{"formula": "Rb2NaLuBr6", "sg": "I4/m", "xc": "r²SCAN+rVV10", "net magnetic moment μ [μB per atom]": 0.00}
{"formula": "KAuSe2", "sg": "P4/mbm", "xc": "r²SCAN+rVV10", "net magnetic moment μ [μB per atom]": 0.00}
{"formula": "potassium ruthenate(VI) (K2RuO4)", "sg": "Pnma", "xc": "r²SCAN+rVV10", "net magnetic moment μ [μB per atom]": 0.00}
{"formula": "PbHB2O4F", "sg": "P1", "xc": "r²SCAN+rVV10", "net magnetic moment μ [μB per atom]": 0.00}
{"formula": "Tc3Ru", "sg": "P63/mmc", "xc": "r2SCAN", "net magnetic moment μ [μB per atom]": 0.00}
{"formula": "SrCuBiF", "sg": "P4/nmm", "xc": "r2SCAN", "net magnetic moment μ [μB per atom]": 0.00}
{"formula": "LiSbP2Se6", "sg": "P21", "xc": "r²SCAN+rVV10", "net magnetic moment μ [μB per atom]": 0.00}
{"formula": "TiBeP", "sg": "P4/nmm", "xc": "r2SCAN", "net magnetic moment μ [μB per atom]": 0.00}
{"formula": "scheelite-type KOsO4", "xc": "r2SCAN", "net magnetic moment μ [μB per atom]": 0.00}
{"formula": "Ta5B6", "sg": "Cmmm", "xc": "PBE", "net magnetic moment μ [μB per atom]": 0.00}
{"formula": "Rb2Mo3O10", "sg": "C2/c", "xc": "r2SCAN", "net magnetic moment μ [μB per atom]": 0.00}
{"formula": "NiCu2Zn", "sg": "P4/mmm", "xc": "r2SCAN", "net magnetic moment μ [μB per atom]": 0.00}
{"formula": "Ti2Cu", "sg": "I4/mmm", "xc": "PBE", "net magnetic moment μ [μB per atom]": 0.00}
{"formula": "Zr3Pt4Sb4", "sg": "I-42m", "xc": "r²SCAN+rVV10", "net magnetic moment μ [μB per atom]": 0.00}
{"formula": "Ta3Co8Be3", "sg": "Fm-3m", "xc": "r2SCAN", "remark": "the magnetic order is undecided", "net magnetic moment μ [μB per atom]": 0.00}
{"formula": "LiCrSe2", "sg": "P-3m1", "xc": "r2SCAN", "remark": "the magnetic order is undecided", "net magnetic moment μ [μB per atom]": 0.75}
{"formula": "VMnRh2", "sg": "Fm-3m", "xc": "PBE", "net magnetic moment μ [μB per atom]": 1.23}
{"formula": "K3ZrBBr10", "sg": "R3c", "xc": "r2SCAN", "net magnetic moment μ [μB per atom]": 0.00}
{"formula": "Na2RuONCl5", "sg": "Pmn21", "xc": "r²SCANh", "net magnetic moment μ [μB per atom]": 0.00}
{"formula": "HoZn3", "sg": "Pnma", "xc": "r2SCAN", "remark": "4f moments left out", "net magnetic moment μ [μB per atom]": 0.00}
{"formula": "Cs2Li2SnO4", "sg": "P-1", "xc": "r2SCAN", "net magnetic moment μ [μB per atom]": 0.00}
{"formula": "caesium dicyanamide (CsC2N3)", "sg": "C2", "xc": "r²SCAN+rVV10", "net magnetic moment μ [μB per atom]": 0.00}
{"formula": "rokühnite (FeCl2·2H2O)", "xc": "r²SCAN+U+rVV10", "net magnetic moment μ [μB per atom]": 0.00, "observed": "saturation moment per atom = 0.4722 μB (in a saturating field, 4 K, static-field magnetization)"}
{"formula": "Ba3Rh5Ir", "sg": "P-3m1", "xc": "r2SCAN", "net magnetic moment μ [μB per atom]": 0.15}
{"formula": "Tl2Ag2GeTe4", "sg": "Fmm2", "xc": "r²SCAN+rVV10", "net magnetic moment μ [μB per atom]": 0.00}
{"formula": "scheelite lutetium orthoniobate", "sg": "I41/a", "xc": "r²SCAN+rVV10", "net magnetic moment μ [μB per atom]": 0.00}
{"formula": "Li8Sb2O7", "sg": "Cm", "xc": "r2SCAN", "net magnetic moment μ [μB per atom]": 0.00}
{"formula": "YThB2N2", "sg": "Pmma", "xc": "r2SCAN", "net magnetic moment μ [μB per atom]": 0.00}
{"formula": "CaZrTaN3", "sg": "P3m1", "xc": "r2SCAN", "net magnetic moment μ [μB per atom]": 0.00}
{"formula": "germanium(IV) sulfide (GeS2)", "sg": "P-3m1", "xc": "PBE", "net magnetic moment μ [μB per atom]": 0.00}
{"formula": "NaPbIF2", "sg": "Cmcm", "xc": "HSE06+D3", "net magnetic moment μ [μB per atom]": 0.00}
{"formula": "Li2CuF4", "sg": "Cmce", "xc": "r2SCAN", "net magnetic moment μ [μB per atom]": 0.00}